First-principles data

Task: estimate the DFT-HSE06 result for monoclinic HfPbGe2O8 (#10).
Answer: calculated Eg 2.14 eV

Q: What does DFT-r2SCAN give for shandite-type Co3In2S2?
A: The calculated Eg is 0.00 eV.
Experimentally, it has a band gap of 0 eV (a metal, no gap).

Q: What does DFT-HSE06 give for orthorhombic In5N2P3 (#44)?
A: The calculated Eg is 0.00 eV.

Task: estimate the DFT-HSE06 result for monoclinic Na2CrV2Se6 (#12).
Answer: calculated Eg 0.00 eV

Task: estimate the PBEsol+SOC result for tetragonal CsKSe (#131).
Answer: calculated Eg 1.52 eV

Q: What does DFT-HSE06 give for orthorhombic Ag2SiS3 (#36)?
A: The calculated Eg is 2.43 eV.

Q: What does DFT-r2SCAN give for La2NiHfS5 (Cmc21)?
A: The calculated Eg is 0.00 eV.

Task: estimate the DFT-HSE06 result for trigonal Ge2Te3 (#162).
Answer: calculated Eg 0.00 eV

Q: What does DD-r2SCANH with spin-orbit coupling give for triclinic Sr4Zr3TiO12 (#2)?
A: The calculated Eg is 5.08 eV.

Q: What does DFT-HSE06 give for monoclinic BaBiO(BO3) (#12)?
A: The calculated Eg is 4.14 eV.

Task: estimate the DFT-HSE06 result for a chemically disordered alloy of Ca2Ge0.125Si0.875O4 (#62).
Answer: calculated Eg 5.84 eV

Task: estimate the DFT-HSE06 result for CeHgSbO (P4/nmm).
Answer: calculated Eg 0.45 eV

Task: estimate the DFT-HSE06 result for a random alloy of V0.75In1.25O3 (C2/c).
Answer: calculated Eg 2.19 eV

Q: What does DFT-HSE06 give for rhombohedral FrKBr2 (#166)?
A: The calculated Eg is 5.16 eV.

Q: What does evGW0@PBEsol give for tetragonal SiO2 (#87)?
A: The calculated Eg is 9.63 eV.
In the lab, SiO2 (phase not stated) shows a band gap of 9.0 eV (indirect).

Q: What does r2SCAN+rVV10 give for RbLiPbSe2 (C2/m)?
A: The calculated Eg is 1.74 eV.

Q: What does PBEsol+DMFT give for hexagonal Co3Cu (#194)?
A: The calculated Eg is 0.00 eV.

Q: What does DFT-HSE06 give for rhombohedral Y4Se2S (#166)?
A: The calculated Eg is 0.00 eV.

Q: What does vdW-DF2 give for tetragonal LaCrO4 (#88)?
A: The calculated Eg is 0.00 eV.

Q: What does DFT-HSE06 give for a slab model of the (110) surface of Au2Al (approx. thickness 10 Å, Ag instead of the outermost Au)?
A: The calculated Eg is 0.00 eV.

Q: What does LDA (VWN) give for monoclinic PdSnS4 (#12)?
A: The calculated Eg is 0.48 eV.

Q: What does DFT-HSE06 give for orthorhombic PtTiO4 (#62)?
A: The calculated Eg is 2.88 eV.

Task: estimate the DFT-HSE06 result for Ga2Al3PAs4 (Imm2).
Answer: calculated Eg 2.08 eV

Q: What does B3LYP give for monoclinic Na2CdGe2Se6 (#9) (r2SCAN+rVV10 optimized structure) (remark: it relaxed far from the starting structure)?
A: The calculated Eg is 2.72 eV.

Q: What does MS-B86bl give for tetragonal MgCdTeSe (#123)?
A: The calculated Eg is 0.00 eV.

Task: estimate the DFT (LDA) result for orthorhombic NbPt (#38) (+1% strain applied along the [001] axis).
Answer: calculated Eg 0.00 eV
Experimentally, unstrained NbPt (phase not stated) has a band gap of 0 eV (a metal, no gap).

Q: What does DFT-HSE06 give for orthorhombic TlPbI2Br (#63)?
A: The calculated Eg is 3.01 eV.

Task: estimate the r2SCAN+rVV10 result for Pb7Sb8S19 (C2/c).
Answer: calculated Eg 1.30 eV
Measurements on Pb7Sb8S19 (C2/c) find a band gap of 1.4 eV (heteromorphite).

Q: What does DFT-HSE06 give for orthorhombic Y3InS6 (#36)?
A: The calculated Eg is 3.02 eV.

Task: estimate the DFT-HSE06 result for monoclinic Cs2RbK2ReO6 (#12).
Answer: calculated Eg 3.59 eV

Task: estimate the DFT-r2SCAN result for orthorhombic Ca2SiS4 (#40).
Answer: calculated Eg 3.55 eV

Task: estimate the DFT-r2SCAN result for tetragonal FeNiPt6 (#139).
Answer: calculated Eg 0.00 eV